Computed values

* beta-antimony trioxide: PBE crystal density 5.22 g cm⁻³, energy above the convex hull of competing phases -87 meV atom⁻¹, atomization energy per atom 4.23 eV/atom; vs experiment: density 5.8292 g/cm³ (valentinite, 298 K, X-ray diffraction); Sb2O3 (phase not stated): cohesive energy 4.0547 eV per atom (0 K)
* monoclinic NaAu2P3 (C2/c, no. 15): r²SCAN+rVV10, under hydrostatic pressure hydrostatic bulk modulus 52 GPa
* hexagonal Ba3(BO3)(PO4) (P6_3mc, no. 186): r²SCAN r2SCAN-calculated ε_inf 2.99
* triclinic CaCd2ZnO4 (P1, no. 1): MACE-MPA-0 (machine-learned potential) Hill-averaged shear modulus G_H 20.31 GPa, VRH Young's modulus 56.44 GPa, largest normal-mode wavenumber at the simulation cell's Brillouin-zone center 478.4 cm⁻¹, energy measured from that of the Pm ordering with an unlike-pair fraction of 46% 3.160 meV atom⁻¹
* orthorhombic osmium diselenide (Pnnm, no. 58): PBE0 computed lowest direct band-gap energy E_dir 1.827 eV
* tetragonal Sr5BiNi2O10 (I4/mmm, no. 139): r²SCAN formation energy per atom -2.20 eV/atom
* cubic Sc5Mg3Ru2Cd2 (F-43m, no. 216), NM calculation: r²SCAN formation energy per atom -0.31 eV/atom
* MgCrN2 (I-42d): r²SCAN+rVV10 crystal density 3.74 g cm⁻³, atomization energy per atom 4.61 eV/atom, DOS at the Fermi level 0.12 per eV per atom
* monoclinic barium tellurite (P2_1/m, no. 11): r²SCAN hole effective mass in the heaviest direction 10.51 m_e, energy separation to the next band at the valence band maximum 0.05 eV, smallest splitting between the lowest and next conduction bands near the conduction band minimum 1.00 eV, minimum energy spacing between the highest and second-highest valence bands near the band edge 0.00 eV, energy separation between the CBM and the opposite-spin conduction band edge 0.00 eV, depth of the highest opposite-spin valence state below the valence band maximum 0.00 eV
* monoclinic BaUO2Br6 (P2_1, no. 4): r²SCAN formation energy per atom -1.95 eV/atom
* YNiSb (F-43m), at 3 GPa: PBEsol lattice parameter a 6.213 Å, crystal density 7.460 g cm⁻³, mean nearest-neighbour distance 2.690 Å, minimum first-shell coordination distance d_min of Ni 2.690 Å, longest center-to-vertex distance in the Ni coordination polyhedron 2.690 Å, ΔV/V_0 -2.725 %; vs experiment: YNiSb (F-43m) at ambient pressure: a = 6.312 Å (diffraction)
* tetragonal Ga3NP2 (I-4m2, no. 119), biaxial ε_∥ = +1.5%, (001) plane: PBEsol (remark: doubtful) relative change in the (001) interplanar spacing -1.471 %
* orthorhombic Yb2InN (Cmcm, no. 63): r²SCAN (remark: the magnetic order is undecided) maximum local moment m_max 0.39 μ_B, magnetization 0.08 T, absolute value of the spin polarization at E_F 87 %, energy change from FM to the most stable non-FM ordering -1 meV per magnetic atom
* antiperovskite K3OI: PBEsol (remark: without LO-TO splitting) highest Γ-point phonon frequency 214 cm⁻¹
* cubic CuAg2Sn (Fm-3m, no. 225): PET-MAD-S 1.6 (machine-learned potential) lowest Γ-point phonon frequency excluding acoustic modes (imaginary reported as negative) 75.56 cm⁻¹
* cubic LiIrAl2 (Fm-3m, no. 225): LAK (remark: doubtful: it includes the strain energy of another functional's geometry) formation energy per atom -0.83 eV/atom
* orthorhombic LuIrGe (Pnma, no. 62): PBEsol crystal density 13.95 g cm⁻³, DOS at the Fermi level 0.30 per eV per atom
* rhombohedral WSSe (R3m, no. 160), 2D form, 1-layer-thick film: CHGNet 0.3.0+D3(BJ) (machine-learned potential) energy of cleavage 0.54 J m⁻²
* Mo2RuCu (P4mm): PBE (remark: doubtful: it includes the strain energy of another functional's geometry) formation energy per atom 0.22 eV/atom
* tetragonal Ca3Fe2O5Cl2 (I4/mmm, no. 139): r²SCAN maximum local moment m_max 3.59 μ_B, magnetization 0.00 T, energy change from FM to the most stable non-FM ordering -383 meV per magnetic atom
* cubic Cs2RbLuF6 (Fm-3m, no. 225): r²SCAN (remark: without LO-TO splitting) highest Γ-point phonon frequency 504 cm⁻¹
* monoclinic InTeI(101) surface (P2_1/c, no. 14): r²SCAN+rVV10 surface energy σ 0.22 J m⁻²
* Tl4WO5 (I4): r²SCAN computed energy gap 2.21 eV
* cubic rubidium telluride: r²SCAN average volume per atom 52.1 Å³/atom